crystal  symmetry  system  theory  remark  result  experiment
NbWMoSe6  Cm  -1% biaxial strain in the (010) plane  HSE12  -  calculated band-gap energy 0.0 eV  -
Ge2O3  R-3, rhombohedral  -  r2SCAN+rVV10  -  calculated minimum direct band gap 3.84 eV  -
cesium silver mercury chloride CsAgHg2Cl6  C2/c, monoclinic  -  r2SCAN+rVV10  -  energy above hull (E_hull) 38 meV/atom; E_coh per atom 2.44 eV atom⁻¹; density 4.74 g/cm³; ΔE_f with SOC -1.101 eV atom⁻¹  -
InSb3S6  Cmc2_1, orthorhombic  -  r2SCAN+rVV10  -  m_e* along a 0.37 m_0; electron effective mass along c 0.77 m_0; conduction-band effective mass along b 3.4 m_0  -
Li6NBr3  P-3m1  -  GGA-PBEsol  -  volume per atom 16 Å^3/atom  Li6NBr3 (Fm-3m): volume = 17.59 Å³/atom (diffraction)
scandium telluride Sc3Te4  R3m, rhombohedral  -  r2SCAN+rVV10  -  density 5.33 g/cm³; energy above the lowest-energy combination of other phases 84 meV/atom; E_coh per atom 4.61 eV atom⁻¹; density of states at the Fermi level 0.34 per eV per atom  -
Ru2Ir  Cm  -  r²SCAN  -  N_4d(E_F) of Ru in states/(eV·Ru atom) 0.79; N_5d(E_F) of Ir in states/(eV·Ir atom) 0.64  -
Sr-Ca-Pd compound SrCa3Pd  Pm, monoclinic  -  r²SCAN  -  N_4d(E_F) of Sr in states/(eV·Sr atom) 0.79; N_3d(E_F) of Ca in states/(eV·Ca atom) 0.54; N_4d(E_F) of Pd in states/(eV·Pd atom) 0.070  -
Er3SiO4(SeO3)2F  Pnna  -  r²SCAN  4f levels left out  energy above hull (E_hull) 0.0 meV/atom; density 6.30 g/cm³  -
Ti-Cu-Ga compound Ti3CuGa2  P4/mmm, tetragonal  -  r²SCAN  metallic, and in good metals electrons carry most of the heat  B/G ratio 1.79; v_l 5.94 km/s; shear-wave speed c_s 3.36 km/s; average sound speed v_avg 3.73 km/s; Debye temperature θ_D 450 K; κ_min 1.2 W m⁻¹ K⁻¹  -
Ti-Sn compound Ti2Sn  Cmcm, orthorhombic  -  r²SCAN  -  stiffness coefficient c11 119 GPa; stiffness coefficient c12 76.4 GPa; stiffness coefficient c13 106 GPa; stiffness coefficient c22 155 GPa; stiffness coefficient c23 66.7 GPa; stiffness coefficient c33 182 GPa  -
aktashite (Hg3Cu6As4S12)  -  V(S), site 9b at 0.11 0.34 0.72, in the growth that favours it most  r2SCAN with HSE06 band edges  -  E_f(q = -2, E_F = E_VBM) 1.97 eV; E_f(q = -3, E_F = E_VBM) 3.67 eV; E_f(q = -4, E_F = E_VBM) 5.21 eV  -
Ir2P  Fm-3m  -  r²SCAN  -  Ir RMS displacement per axis at 0 K 0.028 Å; P RMS displacement per axis at 0 K 0.042 Å  -
Mg-In-Bi compound Mg6In5Bi  Cmmm, orthorhombic  -  r²SCAN  -  volume per atom 23 Å^3/atom  -
pyrite-type ZnSe2  -  -  r2SCAN+rVV10  -  net magnetization 0.0 Bohr magnetons per atom  -
TaTi2Mo9  Immm  -  BEEF-vdW  -  DOS within ~0.4 eV of E_F 0.659 states/eV per atom; energy relative to the composition-weighted average of TiMo3 and TaMo3 in their Immm forms -1.383 meV/atom  -
ordered Cd0.4Hg0.2Zn0.4S  Cm, monoclinic  -  HSE06  -  avg. distance from Hg to its 4 NNs 2.555 Å; avg. distance from Cd to its 4 NNs 2.539 Å  -
gallium sulfide Ga2S3  Cm, monoclinic  -  r2SCAN+rVV10  -  average on-site IFC (Ga) 190 N/m; average on-site IFC (S) 156 N/m  -
Rb5CuO5C  Pmm2, orthorhombic  -  r²SCAN  -  energy above hull (E_hull) 42 meV/atom; E_coh per atom 3.92 eV atom⁻¹; density 3.42 g/cm³  -
GeSnS2Se2  Cm  -  HSE06+D3(BJ)  doubtful  average electron effective mass 0.40 m_0  -
In4NP2Sb  P-4m2  -  LDA  -  lowest optical phonon frequency at Γ (imaginary shown as negative) 35.37 cm-1  -
Pt-Ni-Cu compound Pt4NiCu3  P4/mmm, tetragonal  -  LDA  -  net magnetization 0.2 Bohr magnetons per atom  -
K2RhF6  P-3m1  -  r2SCAN and HSE06  -  strongest IR peak position 583 cm-1; maximum IR mode intensity 836 km/mol; IR intensity summed over all modes 1628 km/mol; maximum polar-mode LO frequency ω_LO 642 cm-1  -
C10H16BrCuN4S2  C2/c, monoclinic  -  r2SCAN+rVV10  -  conduction-band effective mass along the [10−1] axis 0.70 m_0; conduction-band effective mass along b 7.5 m_0; electron m* at 25° relative to [101] 26 m_0  -
scandium nickel carbide ScNiC2  P4/nmm, tetragonal  -  r²SCAN  -  minimum C–C interatomic distance 1.37 Å; Ni–C nearest-neighbor distance 2.06 Å; Sc–C nearest-neighbor distance 2.20 Å  -
half-Heusler IrZrAs  -  -  r2SCAN shifted to the HSE06 gap  -  static index of refraction (electronic only) 3.90; ε_inf 15.2; refractive index at 589 nm 4.43; threshold energy for direct absorption of 1 per micrometer 1.11 eV; calculated E_onset − E_g 0.05 eV; threshold energy for direct absorption of 10 per micrometer 2.31 eV  -
amorphous Al0.58La0.29Ta0.13O1.63  -  -  r2SCAN+rVV10  a learned potential made the glass  density 5.144 g/cm³; E-modulus 112.408 GPa; average cation CN 5.452; mean bond length 2.098 Å; formation energy -3.382 eV atom⁻¹  -
spinel Ga2ZnO4  -  negative charge carriers (e⁻)  PBEsol on HSE06 bands  -  charge-carrier drift mobility μ at a temperature of 300 K 370 cm² V⁻¹ s⁻¹; weighted mobility (T = 300 K) 54 cm² V⁻¹ s⁻¹; diffusivity at 300 K 9.6 cm²/s; momentum relaxation time at 300 K 61 fs; acoustic phonon contribution to resistivity (to the nearest 5%) 0.00; 300 K effective mass for conductivity calculations 0.28 m_0  -
Ba2CuAl  Amm2  -  r²SCAN  -  EFG V_zz (Cu) -3.78 ×10²¹ V/m²; Cu-site field-gradient asymmetry parameter 0.14; Cu quadrupolar coupling constant C_Q (absolute value) 20.1 MHz; maximum copper nuclear quadrupole resonance (NQR) frequency 10.1 MHz; EFG V_zz (Al) -2.13 ×10²¹ V/m²; Al-site field-gradient asymmetry parameter 0.35  -
K5AgAs2  R-3m  on the lattice of Rb5AgAs2  LMBJ  doubtful  hole effective mass m_h* harmonically averaged over directions 1.825 m_0  -
Ga5As3Se3  Pmm2, orthorhombic  -  r2SCAN+rVV10  -  bulk modulus B 54 GPa  -
SrCuBiAs  P4/nmm  -  r2SCAN+rVV10  -  3d orbital population per Cu atom (occupied states) 9.7; centroid of the occupied Cu 3d PDOS (E_F = 0) -2.99 eV; 6s orbital population per Bi atom (occupied states) 1.8; centroid of the occupied Bi 6s PDOS (E_F = 0) -10.77 eV; 6p orbital population per Bi atom (occupied states) 3.6; centroid of the occupied Bi 6p PDOS (E_F = 0) -2.39 eV  -